How well do first-principles methods describe zinc-blende GaP?

### Heat capacity at 300 K
| source | value | notes |
|---|---|---|
| r2SCAN | 43.5 J/(K mol GaP) | calculated |
| first-order quasi-harmonic phonons in HSE06 (with r²SCAN's k-mesh correction) | 43.6 J/(K mol GaP) | calculated |
| r²SCAN, quasi-harmonic to first order, at constant pressure, with the electrons' part, if any | 43.6 J/(K mol GaP) | calculated |
| PET-OMAD-S (machine-learned potential) | 44.02 J/(K mol GaP) | calculated |
| PBEsol | 43.76 J/(K mol GaP) | calculated |
| LDA | 43.5 J/(K mol GaP) | calculated |
| PBEsol, quasi-harmonic to first order, at constant pressure | 43.8 J/(K mol GaP) | calculated |
| a learned potential, quasi-harmonic to first order, at constant pressure, without any electrons' part, on a structure that the potential relaxed and DFT didn't | 43.4 J/(K mol GaP) | calculated |
| lab | 43.8 J/(mol K) | heat capacity, cubic |
| lab | 43.903 J/(mol K) | heat capacity, zincblende, 300 K |

### Hole mobility at 300 K
| source | value | notes |
|---|---|---|
| AMSET in r²SCAN | 203 cm²/(V s) | calculated |
| PBEsol on HSE06 bands with spin–orbit coupling | 237.9 cm²/(V s) | calculated |
| lab | 150 cm²/(V s) | sphalerite, 293 K |
| lab | 135 cm²/(V s) | 295 K, Hall mobility |

### Volume
| source | value | notes |
|---|---|---|
| rSCAN | 20.54 Å³/atom | calculated |
| PBE+D3 | 20.8 Å³/atom | calculated |
| LDA | 19.71 Å³/atom | calculated |
| PBE0 | 20.37 Å³/atom | calculated |
| r²SCAN0 | 20.08 Å³/atom | calculated |
| PET-OMAD-S (machine-learned potential) | 20.11 Å³/atom | calculated |
| PBE | 20.88 Å³/atom | calculated |
| r2SCAN | 20.26 Å³/atom | calculated |
| MS2 | 20.71 Å³/atom | calculated |
| PET-OMat-S (machine-learned potential) | 20.87 Å³/atom | calculated |
| PBEsol | 20.09 Å³/atom | calculated |
| HSE06 | 20.42 Å³/atom | calculated |
| PBE+SOC | 20.86 Å³/atom | calculated |
| PET-OMAD-S+D3(BJ) (machine-learned potential) | 19.55 Å³/atom | calculated |
| lab | 20.24 Å³/atom | diffraction |

### Entropy at 300 K
| source | value | notes |
|---|---|---|
| r2SCAN | 50.88 J/(K mol GaP) | calculated |
| LDA | 51.64 J/(K mol GaP) | calculated |
| PET-OMAD-S (machine-learned potential) | 54.14 J/(K mol GaP) | calculated |
| PBEsol | 52.42 J/(K mol GaP) | calculated |
| lab | 12.4 cal/(mol K) | standard entropy, 298 K |
| lab | 50.5 J/(mol K) | standard entropy, 298.15 K, adiabatic calorimetry |
| lab | 52.3 J/(mol K) | standard entropy, cubic, 298 K |
| lab | 12.5 cal/(mol K) | standard entropy, 298 K |

### Grüneisen parameter at 300 K
| source | value | notes |
|---|---|---|
| r2SCAN | 0.735 | calculated |
| a learned potential, quasi-harmonic to first order, on a structure that the potential relaxed and DFT didn't | 0.7 | calculated |
| first-order quasi-harmonic phonons in HSE06 (with r²SCAN's k-mesh correction) | 0.72 | calculated |
| PET-OMAD-S (machine-learned potential) | 0.631 | calculated |
| r²SCAN, quasi-harmonic to first order | 0.76 | calculated |
| PBEsol, quasi-harmonic to first order | 0.71 | calculated |
| LDA | 0.69 | calculated |
| PBEsol | 0.695 | calculated |
| lab | 0.76 | high-temperature value, thermal expansion |

### Melting point
| source | value | notes |
|---|---|---|
| r2SCAN | 1752 K | calculated |
| lab | 1465 °C, or 1738 K | sphalerite type, under pressure |